Computed values

Formula & Space group & System & Method & Remark & Result & expt. \\
\hline
orthorhombic La2IrCuGe4 & No. 38 & - & r²SCAN & - & average QTAIM charge of La 1.55 e; average QTAIM charge of Ir -1.25 e; average QTAIM charge of Cu -0.34 e; average QTAIM charge of Ge -0.38 e & - \\
monoclinic Fe3Ni6Cu & No. 11 & - & r²SCAN & - & magnetization 1.40 T; Fermi-level spin polarization -53 % & - \\
trigonal Mn4B2S6O25 & No. 147 & - & r²SCAN+U & - & elastic constant C11 99.6 GPa; elastic constant C12 20.1 GPa; elastic constant C13 41.8 GPa; elastic constant C33 96.9 GPa; elastic constant C44 31.6 GPa; elastic constant C14 0.8 GPa & - \\
monoclinic YCuSi2 & No. 11 & - & r²SCAN & - & mean imaginary part of the interband dielectric function from 800 to 2500 nm 43 & - \\
tetragonal Ba2Cr2OSe2F2 & No. 139 & - & HSE06 & not the ground state & net magnetization 0.89 μB/atom & - \\
trigonal ordered Sr0.5Ca0.5MgSn & No. 156 & free holes & r²SCAN+SOC & The undoped crystal's own electrons and holes change the coefficient by 10 μV/K or more up to 10²⁰ per cm³ at 300 K, up to 10²⁰ at 600 K and up to 10²⁰ at 900 K, and the second set's often at heavier doping and lower temperature too. Those values, of which some even have their sign reversed, hang on the overlap, and on giving electrons and holes the same relaxation time. r2SCAN can close a real gap. HSE06 gives these bands no gap & maximum power factor divided by relaxation time at 300 K 2.2 ×10¹⁰ W/(m K² s); maximum power factor divided by relaxation time at 600 K 8.0 ×10¹⁰ W/(m K² s); maximum power factor divided by relaxation time at 900 K 15 ×10¹⁰ W/(m K² s) & - \\
tetragonal La2Au3InGa4 & No. 115 & - & r²SCAN & - & total DOS at the Fermi energy calculated with SOC 0.36 per eV per atom & - \\
BaCuBiSe3 & P21/m & - & PBEsol & - & lowest optical-branch frequency at the BZ center (negative for an imaginary mode) 34.42 cm⁻¹ & - \\
monoclinic C10H15NO & No. 4 & - & r²SCAN+rVV10 & - & shortest H–O distance 1.00 Å; shortest C–H distance 1.08 Å; nearest-neighbour C–C distance 1.21 Å; shortest C–N distance 1.47 Å & - \\
CaMgP2O7 & P-1 & - & r²SCAN & - & electron Fröhlich parameter αe 2.72; Eb (electron polaron) 180 meV; electron polaron effective mass 0.88 m_0; mean polar LO phonon energy 64 meV & - \\
hexagonal La3RhSn3Ge2 & No. 189 & - & r²SCAN & - & density of states at the Fermi level 0.74 per eV per atom & - \\
amorphous Al2SiO5 & - & Cr on Si's site & HSE06 & this method failed its lab check; a learned potential made the glass; HSE06 spreads holes too much in silica & standard deviation of the thermodynamic transition level ε(+1/0) with respect to the VBM, over sites 0.33 eV; standard deviation of the thermodynamic transition level ε(0/-1) with respect to the VBM, over sites 0.45 eV; standard deviation of the thermodynamic transition level ε(-1/-2) with respect to the VBM, over sites 0.44 eV & - \\
monoclinic ordered WS0.25Te1.75 & No. 8 & substitutional Cl impurity at the Te site (Cl_Te) (site 2 of 7), 1 of 14 replaced & HSE06 & - & calculated widest gap in the density of states around EF 0.304 eV; calculated highest occupied to lowest unoccupied eigenvalue gap 0.000 eV & - \\
orthorhombic MgFeGaO4 & No. 74 & - & r²SCAN+U & - & bulk modulus B0 179 GPa & - \\
monoclinic HfSSe & No. 15 & two-dimensional structure, 2 monolayers & HSE06+D3 & - & CBM depth below vacuum 4.89 eV & - \\
AuPb2 on AlGaSb2 (001) & - & - & r²SCAN & - & interfacial energy 0.33 J m-2 & - \\
CdSiP2 & I-42d & interstitial P, in the growth that favours it most & r²SCAN with HSE06 band edges & - & formation energy (EF = Eg/2) 2.89 eV & - \\
Zn7P10 & Fdd2 & - & r²SCAN & signs depend on the cell's orientation & SHG coefficient d33 8.81 pm/V; SHG coefficient d32 -4.27 pm/V; SHG coefficient d31 3.97 pm/V & - \\
orthorhombic ZnSiN2 & - & N vacancy (V_N), 4a position (0.11, 0.15, 0.41), optimal growth conditions for forming this defect & r²SCAN with HSE06 band edges & further charges may be stable & formation energy at the VBM for charge state -3 18.00 eV & - \\
monoclinic Ba2Ag5Zn4 & No. 12 & - & r²SCAN & - & unscreened Drude ħω_p 3.29 eV; smallest principal Drude plasma energy ħω_p 2.67 eV; lowest bulk plasmon energy 7.76 eV; negative of the ratio of the real to the imaginary part of the permittivity at 633 nm 0.71; solar absorptance of an opaque sample 33 %; visible light transmittance of a 10 nm film 33 % & - \\
CaLa2Cd3 & P4/mmm & - & r²SCAN+SOC & - & E_form -0.38 eV/atom & - \\
Zr2RuHg & P4/mmm & - & HSE06 & - & lowest optical-branch frequency at the BZ center (negative for an imaginary mode) 79.00 cm⁻¹ & - \\
tetragonal La2PdPtGe2N2 & No. 115 & [110] axis strained uniaxially by -0.8% & r²SCAN & - & mean lateral strain ε_lat 0.249 % & - \\
triclinic C32H36Br2N4 & No. 2 & - & r²SCAN+rVV10 & - & electron m* at 3° relative to the a axis 1.2 m_0; effective electron mass along a direction 13° from [010] 8.0 m_0; electron effective mass along a direction 12° from the reciprocal axis c* 18 m_0 & - \\
monoclinic Sc3Ga3Al & No. 12 & - & r²SCAN & - & elastic constant C46 -1.7 GPa & - \\
orthorhombic Sn2PbSiO8 & No. 44 & in the unit cell of Sn2GeSiO8 & GW (G0W0 from r²SCAN) & - & calculated VBM–CBM gap 3.33 eV & - \\
monoclinic C9H10O2 & No. 4 & - & r²SCAN+rVV10 & - & bulk modulus B0 12 GPa & - \\
hexagonal Ta2NbN3 & No. 174 & (0001) biaxial strain, ε = -0.75% & r²SCAN & - & mean atomic volume 11.3 Å³/atom & - \\
Fm-3m PtIn2(111) on P-3m1 CaI2(0001) & - & - & r²SCAN+rVV10 & - & minimum atom–atom distance between film and substrate 3.59 Å; interfacial dipole 0.670 eV & - \\
orthorhombic FeNi6Pt5 & No. 71 & - & r²SCAN & - & calculated Eg^SOC 0.00 eV & - \\
monoclinic GaNbO4 & No. 12 & (001) biaxial strain, ε = -0.75% & r²SCAN & - & cell parameter a 12.40 Å; b 3.766 Å; lattice constant c 6.657 Å; density 5.087 g/cm^3; avg. NN distance rNN 1.878 Å; minimum distance from O to its nearest neighbors 1.795 Å & GaNbO4 (C2/m): a = 12.66, b = 3.792, c = 6.615 Å (diffraction, on the paper's own axes) \\
cubic Mo & No. 223 & - & r²SCAN & - & E_form 0.11 eV/atom & - \\